Q: What does DFT-r2SCAN give for ordered Hf0.5Ti0.5Mo2 (F-43m, No. 216)?
A: The ΔEf is -0.08 eV/atom.

Task: estimate the DFT-r2SCAN result for Ra9Sn4O16(O2) (P4/m).
Answer: average volume per atom 17.5 Å³ per atom

Q: What does DFT-PBEsol give for chalcopyrite CuGaSe2 (1 GPa)?
A: The Voigt–Reuss–Hill shear modulus is 30.71 GPa, the E_VRH is 81.11 GPa, the elastic tensor component C11 is 101.0 GPa, the elastic tensor component C12 is 62.85 GPa and the elastic tensor component C13 is 62.72 GPa.

Q: What does DFT-HSE06 give for Sc2Sb(101) (P4/nmm, No. 129) (14.7 Å thin film)?
A: The E_vac − EF is 2.73 eV.

Task: estimate the r2SCAN+SOC result for Cd2BeO3 (Cmc2_1, No. 36) (remark: The undoped crystal's own electrons and holes change the coefficient by 10 μV/K or more up to 10¹⁸ per cm³ at 900 K, and the second set's often at heavier doping and lower temperature too. Those values hang on the gap, and on giving electrons and holes the same relaxation time. r2SCAN usually makes a gap too narrow. HSE06 gives these bands a gap of 2.15 eV).
Answer: ratio of electrical conductivity to relaxation time at 900 K without doping 0.0078 ×10¹⁸ per Ω m s

Task: estimate the r2SCAN+U result for PdPuO4 (P2_1/c, No. 14).
Answer: Pd–O nearest-neighbor distance 2.00 angstrom and Pu–O nearest-neighbor distance 2.05 angstrom

Q: What does r2SCAN+rVV10 shifted to the HSE06 gap give for NaSr2Cd2Sb3 (Pnma, No. 62)?
A: The theoretical energy difference ΔE (absorption onset minus band gap) is 0.30 eV, the direct-transition absorption onset at α = 10 × 10⁴ cm⁻¹ is 1.73 eV, the α_dir(589 nm) is 15 per μm and the η_max of an ideal 0.5 μm thick solar cell (direct transitions only) is 19.3 %.

Task: estimate the HISS result for AgTeF6 (Fm-3m, No. 225) (ε_biax = +2.4% in the (111) plane, all other strains zero).
Answer: electronic density of states near the Fermi level (within about 0.2 eV) 0.276 states/eV per atom, E_strain 3.565 meV per atom and average of the two in-plane principal stresses (tension taken as positive) 1.051 GPa

Task: estimate the DFT-r2SCAN result for CoRhPt (C2/m, No. 12).
Answer: D(EF) 0.73 per eV per atom

Q: What does r2SCAN+rVV10 give for C10H12N2O2 (P2_1, No. 4)?
A: The ΔEf is -0.16 eV/atom.

Q: What does r2SCAN+rVV10 give for NaTlPb2Cl8 (P2/m, No. 10)?
A: The Tl–Cl nearest-neighbor distance is 2.61 angstrom, the Na–Cl nearest-neighbor distance is 2.77 angstrom and the Pb–Cl nearest-neighbor distance is 2.79 angstrom.

Task: estimate the DFT-r2SCAN result for LaAlSi2 (P-3m1, No. 164).
Answer: electronic density of states near the Fermi level (within about 0.2 eV) 0.290 states/eV per atom

Task: estimate the DFT (LDA) result for Mo4Be3B5(10-11) (P6_3/mmc, No. 194).
Answer: surface energy γ 2.41 J m⁻²

Task: estimate the DFT-r2SCAN result for the 1L-MoS2/a-Hf0.6Ti0.4O1.45N0.36 interface (remark: a learned potential made the glass; this method failed its lab check).
Answer: insulator density 7.162 g/cm^3 and relative permittivity of the insulating film at optical frequencies 5.136

Task: estimate the DFT-r2SCAN result for Sr2AuBi (Fm-3m).
Answer: K0 38 GPa

Task: estimate the r2SCAN with HSE06 band edges result for a Cl_O center in Rb2WO4 (C2/m, No. 12) (8j, frac. coords. 0.14 0.27 0.08) (remark: further charges may be stable).
Answer: E(0/1+) - E_VBM 4.14 eV, E_CBM - E(0/1+) 2.03 eV, E(1−/0) - E_VBM 5.10 eV and E_CBM - E(1−/0) 1.07 eV

Task: estimate the r2SCAN+U result for Ca2CoF7 (Pnma, No. 62).
Answer: net spin moment 0.00 μB per atom

Q: What does DFT-r2SCAN give for ZrFeIr (Imma, No. 74)?
A: The elastic modulus c44 is 105 GPa, the elastic modulus c55 is 94.6 GPa and the elastic modulus c66 is 71.4 GPa.

Q: What does DFT-r2SCAN give for ScWSi (Pnma, No. 62)?
A: The elastic modulus c44 is 127 GPa, the elastic modulus c55 is 96.2 GPa and the elastic modulus c66 is 134 GPa.

Task: estimate the DFT-r2SCAN result for ThMgHg (P-62m).
Answer: Th 6d PDOS at EF (states/eV/Th atom) 0.35, Th 5f PDOS at EF (states/eV/Th atom) 0.12 and Hg 5d PDOS at EF (states/eV/Hg atom) 0.012

Q: What does r2SCAN+rVV10 give for the (121) surface of Cu2(OH)3Cl (P21/m) (ending in 3 O over H3Cl)?
A: The site-projected magnetic moment of the outermost Cu atoms is 0.65 Bohr magnetons.

Task: estimate the r2SCAN+rVV10 with HSE06 band edges result for BaSiF6(10-10)/TaON(100).
Answer: hole barrier from BaSiF6 into TaON -3.49 eV and electron barrier from TaON into BaSiF6 3.75 eV

Task: estimate the DFT-r2SCAN result for Sc4Ti2Sn3C3 (C2/c, No. 15).
Answer: plasma frequency ωp 3.19 eV, Fermi-surface rms average of vF 4.51 ×10⁵ m/s, product of electrical resistivity ρ and carrier mean free path λ 24.5 ×10⁻¹⁶ Ω m², lowest free-carrier plasma energy 1.57 eV, largest intraband plasma frequency 3.78 eV and product of bulk resistivity and mean free path (ρ0λ) along the optimal axis 18.0 ×10⁻¹⁶ Ω m²

Q: What does MS-PBEl give for Sr2CaInN (P4/mmm)?
A: The average volume per atom is 28.6 Å³ per atom.

Q: What does r2SCAN+rVV10 give for CsCmPo2 (R-3m, No. 166)?
A: The ab-plane hole mass is 0.41 m₀ and the hole eff. mass (c direction) is 2.8 m₀.

Experimentally, InAs (F-43m) has a volume of 27.79 Å³/atom (diffraction).
Task: estimate the DFT-r2SCAN result for zinc-blende InAs (F-43m).
Answer: average volume per atom 28.5 Å³ per atom

Task: estimate the DFT-r2SCAN result for Cu3Si (Pm-3n, No. 223).
Answer: real part of the dielectric function at 633 nm -3.1 and imaginary part of the dielectric constant at a wavelength of 633 nm 42

Q: What does DFT-r2SCAN give for Na3Y(CO3)3 (Ama2, No. 40)?
A: The high-frequency relative permittivity is 2.50, the ε_ionic is 4.52, the n is 1.58, the Δn is 0.048, the below-bandgap Fresnel reflectance is 0.051 and the high-frequency polarizability α∞ is 15.0 Å³ per formula unit.

Task: estimate the r2SCAN+SOC result for holes in Rb3CuO2 (P21/c) (remark: The undoped crystal's own electrons and holes change the coefficient by 10 μV/K or more up to 10¹⁸ per cm³ at 900 K, and the second set's often at heavier doping and lower temperature too. Those values hang on the gap, and on giving electrons and holes the same relaxation time. r2SCAN usually makes a gap too narrow. HSE06 gives these bands a gap of 3.05 eV; The holes are so heavy that they may hop rather than move in bands, which the calculation assumes).
Answer: thermoelectric power at 600 K and a carrier density of 1e+18 cm⁻³ 849 uV/K, thermoelectric power at 600 K and a carrier density of 1e+19 cm⁻³ 651 uV/K, thermoelectric power at 600 K and a carrier density of 1e+20 cm⁻³ 452 uV/K and thermoelectric power at 600 K and a carrier density of 1e+21 cm⁻³ 254 uV/K

Q: What does DFT-r2SCAN give for Zr7B8N3 (R3m, No. 160)?
A: The net spin moment is 0.00 μB per atom.

Q: What does DFT-r2SCAN give for BaNi2Cu3 (Cmcm, No. 63)?
A: The G is 34 GPa and the Young's modulus E is 91 GPa.

Q: What does DFT-r2SCAN give for Rb2Sn(OH)6 (R-3, No. 148)?
A: The ε∞ (r2SCAN) is 2.66.